SrAl2O4 (P21): calculated and measured properties

Volume
- calculated, r2SCANh: 13.61 Å³/atom
- calculated, SCAN: 13.58 Å³/atom
- calculated, r2SCAN+D3(BJ): 13.52 Å³/atom
- calculated, DFT-PBE: 14.14 Å³/atom
- calculated, DFT (LDA): 13.12 Å³/atom
- calculated, vdW-DF-cx: 13.71 Å³/atom
- calculated, r2SCAN+D3: 13.52 Å³/atom
- calculated, DFT-PBEsol: 13.62 Å³/atom
- calculated, LAK: 13.9 Å³/atom
- calculated, DFT-r2SCAN: 13.69 Å³/atom
- calculated, B3LYP: 14.08 Å³/atom
- calculated, optB86b-vdW: 13.74 Å³/atom
- calculated, PBE0: 13.74 Å³/atom
- calculated, DFT-HSE06: 13.76 Å³/atom
- expt.: 13.71 Å³/atom (diffraction)

Band gap
- calculated, DSH: 8.18 eV
- calculated, DFT-HSE06: 5.95 eV
- calculated, DFT-PBE: 4.15 eV
- calculated, revPBE+D3: 4.46 eV
- calculated, G0W0 from HSE06, on the r2SCAN structure: 7.79 eV
- calculated, DFT-r2SCAN: 4.92 eV
- calculated, GAM: 4.09 eV
- calculated, AM05: 4.32 eV
- calculated, mBJ: 6.59 eV
- calculated, HLE17, on the r2SCAN structure: 5.73 eV
- calculated, r2SCAN0: 7.12 eV
- calculated, LAK, on the r2SCAN structure: 4.94 eV
- calculated, GW (G0W0 from r2SCAN): 7.33 eV
- calculated, PBE0: 6.66 eV
- expt.: 6.5 eV (optical gap, onset of fundamental absorption in VUV spectra)

Formation energy
- calculated, DFT-PBE: -3.041 eV/atom
- calculated, DFT-r2SCAN: -3.323 eV/atom
- calculated, BLYP: -3.298 eV/atom
- calculated, DFT-PBEsol: -3.087 eV/atom
- calculated, optB86b-vdW: -3.23 eV/atom
- calculated, PBE0: -3.187 eV/atom
- calculated, r2SCAN+D4: -3.352 eV/atom
- calculated, revPBE+D3: -2.996 eV/atom
- calculated, vdW-DF3-opt2: -3.256 eV/atom
- calculated, DFT (LDA): -3.368 eV/atom
- calculated, rVV10: -3.252 eV/atom
- calculated, vdW-DF-cx: -3.157 eV/atom
- calculated, r2SCAN0: -3.377 eV/atom
- calculated, DFT-HSE06: -3.167 eV/atom
- expt.: -2340.5 kJ/mol, or -3.4654 eV/atom (formation enthalpy, 298 K)
- expt.: -554.98 kcal/mol, or -3.438 eV/atom (formation enthalpy, 298 K)
- expt.: -2325 kJ/mol, or -3.442 eV/atom (formation enthalpy, 298 K, Barin's thermochemical tables)
- expt.: -2338.9 kJ/mol, or -3.463 eV/atom (formation enthalpy, α, 298 K)

Heat capacity at 300 K
- calculated, DFT-r2SCAN: 123.2 J/(K mol SrAl2O4)
- expt.: 119.03 J/(mol K) (heat capacity, 298 K)